Computed values

Ba2TiTaO6 (space group P4/mmm) was studied in PET-OMAD-S (machine-learned potential), where its lowest optical phonon at the zone centre (negative if imaginary) equals 100.5 cm⁻¹, its mean linear thermal expansion coefficient at 300 K equals 7.531 10⁻⁶/K, its mean Grüneisen parameter at 300 K equals 1.509, its heat capacity at constant pressure at 300 K equals 206.9 J/(mol K) and its entropy at 298.15 K equals 223.4 J/(mol K). VWCr2 (space group Fm-3m) was studied in PBEsol, where its lowest optical phonon at the zone centre (negative if imaginary) equals 236.7 cm⁻¹, its mean linear thermal expansion coefficient at 300 K equals 5.603 10⁻⁶/K, its mean Grüneisen parameter at 300 K equals 1.555, its heat capacity at constant pressure at 300 K equals 91.20 J/(mol K) and its entropy at 298.15 K equals 98.08 J/(mol K). zirconium diselenide (ZrSe2) (space group P21/m) was studied in r²SCAN, where its lowest optical phonon at the zone centre (negative if imaginary) equals 89.37 cm⁻¹, its mean linear thermal expansion coefficient at 300 K equals 10.34 10⁻⁶/K, its mean Grüneisen parameter at 300 K equals 1.213, its heat capacity at constant pressure at 300 K equals 71.97 J/(mol K) and its entropy at 298.15 K equals 105.78 J/(mol K). HfTaN2 (space group P-3m1) was studied in PBEsol, where its lowest optical phonon at the zone centre (negative if imaginary) equals 124.3 cm⁻¹, its mean linear thermal expansion coefficient at 300 K equals 6.476 10⁻⁶/K, its thermal expansion coefficient across the c axis at 300 K equals 9.317 10⁻⁶/K, its thermal expansion coefficient along the c axis at 300 K equals 0.795 10⁻⁶/K, its mean Grüneisen parameter at 300 K equals 1.958 and its heat capacity at constant pressure at 300 K equals 81.88 J/(mol K). PdAl2 (space group Fm-3m) was studied in r²SCAN, where its lowest optical phonon at the zone centre (negative if imaginary) equals 242.8 cm⁻¹, its mean linear thermal expansion coefficient at 300 K equals 9.477 10⁻⁶/K, its mean Grüneisen parameter at 300 K equals 1.549, its heat capacity at constant pressure at 300 K equals 69.96 J/(mol K) and its entropy at 298.15 K equals 85.56 J/(mol K). Within PET-OMAD-S (machine-learned potential), GeSi5 (space group P3m1) is found to have a lowest optical phonon at the zone centre (negative if imaginary) of 76.97 cm⁻¹, a mean linear thermal expansion coefficient at 300 K of 2.171 10⁻⁶/K, a thermal expansion coefficient across the c axis at 300 K of 2.200 10⁻⁶/K, a thermal expansion coefficient along the c axis at 300 K of 2.112 10⁻⁶/K, a mean Grüneisen parameter at 300 K of 0.327 and a heat capacity at constant pressure at 300 K of 123.78 J/(mol K). Within r²SCAN, Pt2SSe (space group P-4m2) is found to have a lowest optical phonon at the zone centre (negative if imaginary) of 98.97 cm⁻¹, a mean linear thermal expansion coefficient at 300 K of 4.119 10⁻⁶/K, a thermal expansion coefficient across the c axis at 300 K of 3.280 10⁻⁶/K, a thermal expansion coefficient along the c axis at 300 K of 5.797 10⁻⁶/K, a mean Grüneisen parameter at 300 K of 0.812 and a heat capacity at constant pressure at 300 K of 90.44 J/(mol K). As measured, MgGeO3 (R-3) has a linear thermal expansion coefficient of 7.77 10⁻⁶/K (333 K, X-ray powder diffraction). As measured, MgGeO3 (phase not stated) has a standard entropy of 70.5 J/(mol K) (298 K). Within PBEsol, magnesium metagermanate (MgGeO3) (space group R32) is found to have a lowest optical phonon at the zone centre (negative if imaginary) of 210.2 cm⁻¹, a mean electronic relative permittivity of 3.808, a mean linear thermal expansion coefficient at 300 K of 7.414 10⁻⁶/K, a mean Grüneisen parameter at 300 K of 1.340, a heat capacity at constant pressure at 300 K of 90.40 J/(mol K) and an entropy at 298.15 K of 70.95 J/(mol K). La2AsSe (space group P4/mmm) was studied in PBEsol, where its lowest optical phonon at the zone centre (negative if imaginary) equals 76.54 cm⁻¹, its mean linear thermal expansion coefficient at 300 K equals 9.989 10⁻⁶/K, its thermal expansion coefficient across the c axis at 300 K equals 10.04 10⁻⁶/K, its thermal expansion coefficient along the c axis at 300 K equals 9.881 10⁻⁶/K, its mean Grüneisen parameter at 300 K equals 1.561 and its heat capacity at constant pressure at 300 K equals 98.96 J/(mol K). In the lab, CaO (Fm-3m) shows a linear thermal expansion coefficient of 14 10⁻⁶/K (293 to 973 K, mean), a Grüneisen parameter of 1.19 and a heat capacity of 41.4 J/(mol K) (273 K). In the lab, CaO (NaCl type, Fm-3m) shows a linear thermal expansion coefficient of 13.6 10⁻⁶/K (mean coefficient on heating, labelled alpha-1000). In the lab, CaO (cubic, Fm-3m) shows a linear thermal expansion coefficient of 13.8 10⁻⁶/K (293 to 1273 K). CaO (space group P63/mmc) was studied in r²SCAN, where its lowest optical phonon at the zone centre (negative if imaginary) equals 186.4 cm⁻¹, its mean linear thermal expansion coefficient at 300 K equals 12.07 10⁻⁶/K, its thermal expansion coefficient across the c axis at 300 K equals 12.32 10⁻⁶/K, its thermal expansion coefficient along the c axis at 300 K equals 11.56 10⁻⁶/K, its mean Grüneisen parameter at 300 K equals 1.609 and its heat capacity at constant pressure at 300 K equals 42.58 J/(mol K). Within PET-OMAD-S (machine-learned potential), LaInTe2 (space group Amm2) is found to have a lowest optical phonon at the zone centre (negative if imaginary) of 35.98 cm⁻¹, a mean linear thermal expansion coefficient at 300 K of 11.09 10⁻⁶/K, a mean Grüneisen parameter at 300 K of 1.154, a heat capacity at constant pressure at 300 K of 99.28 J/(mol K) and an entropy at 298.15 K of 193.24 J/(mol K). Within PBEsol, NaBaP (space group P-62m) is found to have a lowest optical phonon at the zone centre (negative if imaginary) of 66.71 cm⁻¹, a mean linear thermal expansion coefficient at 300 K of 18.29 10⁻⁶/K, a mean Grüneisen parameter at 300 K of 1.376, a heat capacity at constant pressure at 300 K of 73.38 J/(mol K) and an entropy at 298.15 K of 113.49 J/(mol K). Experimentally, RuTe2 (Pa-3) has a heat capacity of 72.42 J/(mol K) (powder, 298.15 K, adiabatic calorimetry) and a standard entropy of 94.95 J/(mol K) (powder, 298.15 K, adiabatic calorimetry). Within PET-OMAD-S (machine-learned potential), cubic ruthenium ditelluride (RuTe2) is found to have a lowest optical phonon at the zone centre (negative if imaginary) of 91.30 cm⁻¹, a mean linear thermal expansion coefficient at 300 K of 7.365 10⁻⁶/K, a mean Grüneisen parameter at 300 K of 1.391, a heat capacity at constant pressure at 300 K of 71.55 J/(mol K) and an entropy at 298.15 K of 99.57 J/(mol K). Within PBEsol, CaAu2In (space group Fm-3m) is found to have a lowest optical phonon at the zone centre (negative if imaginary) of 57.05 cm⁻¹, a mean linear thermal expansion coefficient at 300 K of 24.60 10⁻⁶/K, a mean Grüneisen parameter at 300 K of 2.878, a heat capacity at constant pressure at 300 K of 104.60 J/(mol K) and an entropy at 298.15 K of 203.64 J/(mol K). InGaAlSb3 (space group Cm) was studied in PBEsol, where its lowest optical phonon at the zone centre (negative if imaginary) equals 44.66 cm⁻¹, its mean linear thermal expansion coefficient at 300 K equals 4.533 10⁻⁶/K, its mean Grüneisen parameter at 300 K equals 0.524, its heat capacity at constant pressure at 300 K equals 141.84 J/(mol K) and its entropy at 298.15 K equals 235.38 J/(mol K). Within PET-OMAD-S (machine-learned potential), CuHf3N4 (space group Pm-3m) is found to have a lowest optical phonon at the zone centre (negative if imaginary) of 82.47 cm⁻¹, a mean linear thermal expansion coefficient at 300 K of 12.72 10⁻⁶/K, a mean Grüneisen parameter at 300 K of 2.918, a heat capacity at constant pressure at 300 K of 164.32 J/(mol K) and an entropy at 298.15 K of 185.76 J/(mol K).